Simulation summary

KLuS2 (potassium lutetium sulfide) (No. 166) was studied in PET-OMAD-S (machine-learned potential), where its absolute entropy at 298.15 K equals 149.24 J/(mol K). hexagonal lithium antimonide (Li3Sb) (No. 194) was studied in PET-OMAD-S (machine-learned potential), where its absolute entropy at 298.15 K equals 110.12 J/(mol K). Zr2CN (No. 123) was studied in PET-OMAD-S (machine-learned potential), where its absolute entropy at 298.15 K equals 70.00 J/(mol K). KZnAs (No. 194) was studied in PET-OMAD-S (machine-learned potential), where its absolute entropy at 298.15 K equals 123.42 J/(mol K). Within DFT-PBEsol, NbIr (No. 123) is found to have an absolute entropy at 298.15 K of 72.24 J/(mol K). D022 TaNi3 was studied in PET-OMAD-S (machine-learned potential), where its absolute entropy at 298.15 K equals 118.52 J/(mol K). 2H delafossite silver aluminate (AgAlO2) was studied in PET-OMAD-S (machine-learned potential), where its absolute entropy at 298.15 K equals 73.00 J/(mol K). cristobalite-like boron phosphate (BPO4) was studied in PET-OMAD-S (machine-learned potential), where its absolute entropy at 298.15 K equals 64.80 J/(mol K). Within DFT-PBEsol, TlSe-type thallium indium ditelluride (TlInTe2) is found to have an absolute entropy at 298.15 K of 215.44 J/(mol K). ordered In0.5Ga0.5O (No. 166) was studied in PET-OMAD-S (machine-learned potential), where its absolute entropy at 298.15 K equals 45.98 J/(mol K). ordered Sn0.25Si0.25Ge0.5 (No. 115) was studied in PET-OMAD-S (machine-learned potential), where its absolute entropy at 298.15 K equals 33.74 J/(mol K). Within PET-OMAD-S (machine-learned potential), CdPt (No. 187) is found to have an absolute entropy at 298.15 K of 85.72 J/(mol K). CaCN2 (calcium cyanamide) (No. 166) was studied in DFT-PBEsol, where its absolute entropy at 298.15 K equals 71.12 J/(mol K). Experiment gives it a standard entropy of 81.6 J/(mol K) (F5_1, 298 K). Al3PAs2 (No. 156) was studied in PET-OMAD-S (machine-learned potential), where its absolute entropy at 298.15 K equals 157.32 J/(mol K). wurtzite AlN (P63mc) (at 20 GPa) was studied in PET-OMAD-S (machine-learned potential), where its absolute entropy at 298.15 K equals 19.636 J/(mol K). Experimentally, AlN (P63mc) at ambient pressure has a standard entropy of 20.2 J/(mol K) (298.15 K, evaluated compilation). Within PET-OMAD-S (machine-learned potential), TaGa3 (No. 139) is found to have an absolute entropy at 298.15 K of 144.48 J/(mol K). ZrSiO (No. 129) was studied in PET-OMAD-S (machine-learned potential), where its absolute entropy at 298.15 K equals 63.03 J/(mol K). Within DFT-PBEsol, AlB2-type ZrB2 (P6/mmm) (at 10 GPa) is found to have an absolute entropy at 298.15 K of 33.00 J/(mol K). In experiments on ZrB2 (P6/mmm) at ambient pressure, the standard entropy is 35.94 J/(mol K) (single crystal, 298.15 K, adiabatic calorimetry). Within PET-OMAD-S (machine-learned potential), w-boron nitride (BN) (No. 186) (at 4 GPa) is found to have an absolute entropy at 298.15 K of 7.184 J/(mol K). Experimentally, BN (phase not stated) at ambient pressure has a standard entropy of 14.8 J/(mol K) (298 K). Within PET-OMAD-S (machine-learned potential), D022 vanadium trialuminide (VAl3) is found to have an absolute entropy at 298.15 K of 85.16 J/(mol K). Within PET-OMAD-S (machine-learned potential), RuCu (No. 187) is found to have an absolute entropy at 298.15 K of 66.66 J/(mol K). Cd3SnS4 (No. 123) was studied in DFT-PBEsol, where its absolute entropy at 298.15 K equals 308.32 J/(mol K). AgCuAl (P3m1) was studied in DFT-PBEsol, where its absolute entropy at 298.15 K equals 106.20 J/(mol K). Within DFT-PBEsol, beta-potassium bismuth sulfide (KBiS2) is found to have an absolute entropy at 298.15 K of 152.08 J/(mol K). Within DFT-PBEsol, wurtzite indium nitride (InN) (No. 186) (at 6 GPa) is found to have an absolute entropy at 298.15 K of 44.96 J/(mol K). In experiments on InN (P63mc) at ambient pressure, the standard entropy is 10.4 cal/(mol K) (298.15 K). AlBP2 (No. 156) was studied in DFT-PBEsol, where its absolute entropy at 298.15 K equals 67.68 J/(mol K). Within DFT-PBEsol, NiCuAl (P3m1) is found to have an absolute entropy at 298.15 K of 88.77 J/(mol K). NaYS2 (R-3m) (at 0.5 GPa) was studied in DFT-PBEsol, where its absolute entropy at 298.15 K equals 119.68 J/(mol K). ordered Cd0.5Hg0.5S (No. 156) was studied in DFT-PBEsol, where its absolute entropy at 298.15 K equals 80.16 J/(mol K). D022 tantalum trialuminide (TaAl3) was studied in PET-OMAD-S (machine-learned potential), where its absolute entropy at 298.15 K equals 100.92 J/(mol K). hexagonal titanium diboride (TiB2) (at 7.5 GPa) was studied in DFT-PBEsol, where its absolute entropy at 298.15 K equals 25.740 J/(mol K). Measurements on TiB2 (hexagonal, P6/mmm) at ambient pressure find a standard entropy of 28.5 J/(mol K) (298 K). ordered Zr0.5Hf0.5C (No. 123) was studied in DFT-PBEsol, where its absolute entropy at 298.15 K equals 35.78 J/(mol K).